r2SCAN predicts that Ta2GaC MAX phase [P63/mmc] has a resistivity at 300 K (a) of 15 μΩ cm and a resistivity at 300 K (c) of 53 μΩ cm. As measured, Ga on InP has a Schottky barrier for electrons of 0.6 eV (single crystal, (110) face, n-type, clean UHV-cleaved surface, I-V). r2SCAN with HSE06 band edges gives Ga on InP(001) (remark: this method failed a lab check: a barrier's change between two contacts on one III–V crystal; this method failed a lab check: a barrier's change between two nitrides or other such compounds on Si or Ge) an electron barrier of 0.389 eV and a hole barrier of 0.947 eV. r2SCAN gives a substitutional S impurity at the O site paired with a substitutional C impurity at the O site in monoclinic HfO2 (remark: a level of C_O–S_O may be missing) a binding energy (positive if they attract) (C_O(+2) + S_O(0) → C_O–S_O(+2)) of 1.79 eV, a binding energy (positive if they attract) (C_O(+1) + S_O(0) → C_O–S_O(+1)) of 2.09 eV, a binding energy (positive if they attract) (C_O(0) + S_O(0) → C_O–S_O(0)) of 2.02 eV and a binding energy (positive if they attract) (C_O(-2) + S_O(0) → C_O–S_O(-2)) of 0.23 eV. rVV10 predicts that C20H16Br4FeS8Se8 [P-1, no. 2] (biaxial ε∥ = -0.8%, (010) plane) has a volume of 16 Å³/atom. r2SCAN gives BaCu4SnP2 [P4/mmm, no. 123] a resistivity times mean free path along worst axis of 26.3 ×10⁻¹⁶ Ω m². PBEsol+DMFT gives a substitutional Mn impurity at the Cu site in Mg6LaCu2 [P4/mmm, no. 123] (25% Mn doping) a largest lasting moment of a d shell in the paramagnet of 3.512 μB and a largest instantaneous moment of a d shell of 3.629 μB. r2SCAN gives Sc5Ga5Al2 [C2/m, no. 12] an absorption of a small sphere in water (400 to 700 nm) of 14 μm²/μm³ and an absorption of a small sphere in water (700 to 1350 nm) of 5.6 μm²/μm³. r2SCAN + SOC gives Ba4OSe2S [Imma, no. 74] a valence spin splitting of 0.00 meV, a valence spin splitting coefficient α of 0.00 eV Å, a conduction spin splitting of 0.00 meV and a conduction spin splitting coefficient α of 0.00 eV Å. r2SCAN gives Hf2IrPt [Cmcm, no. 63] a mean interband ε2 from 800 to 2500 nm of 31. HSE06, on the structure from r2SCAN+U, of the electrons alone, at long wavelengths predicts that CaCo3Ti4O12 [Im-3, no. 204] has a birefringence of 0.000 and a refractive index of 2.383. r2SCAN predicts that PbTeO4 [C2/c, no. 15] has an electron density of states mass of 2.1 m_e, an effective density of conduction states at 300 K of 7.6e+19 per cm³, a distance to the next conduction band of 1.77 eV, a hole mass of 2.7 m_e, a hole density of states mass of 5.3 m_e and an effective density of valence states at 300 K of 3.1e+20 per cm³. r2SCAN+rVV10 predicts that Mn2PtS6 [C2/m, no. 12] (at T = 300 K) has a median free path (heat carriers) of 120 nm, a median speed (heat carriers) of 2.7 km/s and a median lifetime (heat carriers) of 41 ps. In experiments on Cu2CdSiS4 (Pmn21), the volume is 19.24 Å³/atom (diffraction). r2SCAN predicts that Cu2CdSiS4 [Pc, no. 7] has a volume of 19 Å³/atom. r2SCAN gives V2CrFe [Fm-3m, no. 225] an interband ε2 (0.5 eV) of 61, an interband ε2 (0.75 eV) of 49, an interband ε2 (1 eV) of 47, an interband ε2 (1.25 eV) of 31, an interband ε2 (1.5 eV) of 27 and an interband ε2 (2 eV) of 25. r2SCAN predicts that Y4C3 [I-43d, no. 220] has an elastic constant (C11) of 113 GPa, an elastic constant (C12) of 65.3 GPa and an elastic constant (C44) of 31.4 GPa. a hydrogen-like model (on r2SCAN+rVV10's band mass) gives a substitutional Mg impurity at the As site in Ge2As2Se5 [P-3m1, no. 164] (remark: a hydrogen-like estimate) a defect's acceptor level, above the valence-band top of 0.00 eV and a defect's deepest level, from the nearer band edge of 0.00 eV.